orthorhombic Ca₂MgBiAs (Cmc2₁) by PET-OMAD-S (machine-learned potential) → lowest optical phonon frequency at Γ (imaginary shown as negative) 47.75 cm⁻¹, average linear thermal expansion coefficient at 300 K 17.77 ppm/K, Grüneisen parameter at 300 K 1.397, molar heat capacity at constant pressure and 300 K 121.50 J/(mol K), absolute entropy at 298.15 K 189.85 J/(mol K)
rhombohedral CdInAsS (R3m) by PET-OMAD-S (machine-learned potential) → lowest optical phonon frequency at Γ (imaginary shown as negative) 38.61 cm⁻¹, average linear thermal expansion coefficient at 300 K 4.977 ppm/K, Grüneisen parameter at 300 K 0.563, molar heat capacity at constant pressure and 300 K 94.40 J/(mol K), absolute entropy at 298.15 K 151.76 J/(mol K)
ilmenite-type CuVO₃ (R3̄) by DFT-PBEsol → lowest optical phonon frequency at Γ (imaginary shown as negative) 125.1 cm⁻¹, average linear thermal expansion coefficient at 300 K 12.78 ppm/K, Grüneisen parameter at 300 K 1.977, molar heat capacity at constant pressure and 300 K 98.90 J/(mol K), absolute entropy at 298.15 K 97.85 J/(mol K)
cubic ruthenium ditelluride (RuTe2), at 2 gigapascals by DFT-PBEsol → lowest optical phonon frequency at Γ (imaginary shown as negative) 101.3 cm⁻¹, average linear thermal expansion coefficient at 300 K 6.409 ppm/K, Grüneisen parameter at 300 K 1.508, molar heat capacity at constant pressure and 300 K 71.19 J/(mol K), absolute entropy at 298.15 K 95.31 J/(mol K) [observed: RuTe2 (Pa-3) at ambient pressure: heat capacity = 72.42 J/(mol K) (powder, 298.15 K, adiabatic calorimetry), standard entropy = 94.95 J/(mol K) (powder, 298.15 K, adiabatic calorimetry)]
tetragonal Co₂HfSi₂ (I4/mmm) by DFT-PBEsol → lowest optical phonon frequency at Γ (imaginary shown as negative) 142.8 cm⁻¹, average linear thermal expansion coefficient at 300 K 7.604 ppm/K, Grüneisen parameter at 300 K 1.710, molar heat capacity at constant pressure and 300 K 108.85 J/(mol K), absolute entropy at 298.15 K 122.00 J/(mol K)
rhombohedral Al₃GaPAs₃ (R3m) by PET-OMAD-S (machine-learned potential) → lowest optical phonon frequency at Γ (imaginary shown as negative) 54.58 cm⁻¹, average linear thermal expansion coefficient at 300 K 4.314 ppm/K, linear thermal expansivity normal to the c-axis at 300 K 4.611 ppm/K, linear thermal expansion coefficient parallel to the c axis at 300 K 3.718 ppm/K, Grüneisen parameter at 300 K 0.544, molar heat capacity at constant pressure and 300 K 177.28 J/(mol K)
cubic beryllium monoxide (BeO) (Pm3̄n) by DFT-PBEsol → lowest optical phonon frequency at Γ (imaginary shown as negative) 323.1 cm⁻¹, average linear thermal expansion coefficient at 300 K 3.835 ppm/K, Grüneisen parameter at 300 K 0.751, molar heat capacity at constant pressure and 300 K 26.94 J/(mol K), absolute entropy at 298.15 K 16.350 J/(mol K) [observed: BeO (P63mc): linear thermal expansion coefficient = 7.5 10⁻⁶/K (substrate ceramic), heat capacity = 25.52 J/(mol K) (298 K); BeO (bromellite, P63mc): Grüneisen parameter = 1.27 (298 K), standard entropy = 3.37 cal/(mol K) (298 K)]
trigonal ScAl₂Si₂ (P3̄m1) by DFT-PBEsol → lowest optical phonon frequency at Γ (imaginary shown as negative) 158.5 cm⁻¹, average linear thermal expansion coefficient at 300 K 10.38 ppm/K, Grüneisen parameter at 300 K 1.332, molar heat capacity at constant pressure and 300 K 111.55 J/(mol K), absolute entropy at 298.15 K 124.10 J/(mol K)
cubic TaTiW₂ (Fm3̄m) by DFT-r2SCAN → lowest optical phonon frequency at Γ (imaginary shown as negative) 135.9 cm⁻¹, average linear thermal expansion coefficient at 300 K 6.307 ppm/K, Grüneisen parameter at 300 K 1.737, molar heat capacity at constant pressure and 300 K 98.72 J/(mol K), absolute entropy at 298.15 K 141.08 J/(mol K)
L12 ZrIr₃ by PET-OMAD-S (machine-learned potential) → lowest optical phonon frequency at Γ (imaginary shown as negative) 137.8 cm⁻¹, average linear thermal expansion coefficient at 300 K 7.088 ppm/K, Grüneisen parameter at 300 K 2.143, molar heat capacity at constant pressure and 300 K 96.64 J/(mol K), absolute entropy at 298.15 K 139.60 J/(mol K)
monoclinic scandium sesquiselenide (Sc2Se3) (C2/c) by DFT-PBEsol → lowest optical phonon frequency at Γ (imaginary shown as negative) 60.68 cm⁻¹, average linear thermal expansion coefficient at 300 K 11.89 ppm/K, Grüneisen parameter at 300 K 1.145, molar heat capacity at constant pressure and 300 K 119.30 J/(mol K), absolute entropy at 298.15 K 171.65 J/(mol K)
tetragonal CuHg₂AlS₄ (I4̄) by PET-OMAD-S (machine-learned potential) → lowest optical phonon frequency at Γ (imaginary shown as negative) 36.26 cm⁻¹, average linear thermal expansion coefficient at 300 K 4.580 ppm/K, Grüneisen parameter at 300 K 0.550, molar heat capacity at constant pressure and 300 K 181.52 J/(mol K), absolute entropy at 298.15 K 282.48 J/(mol K)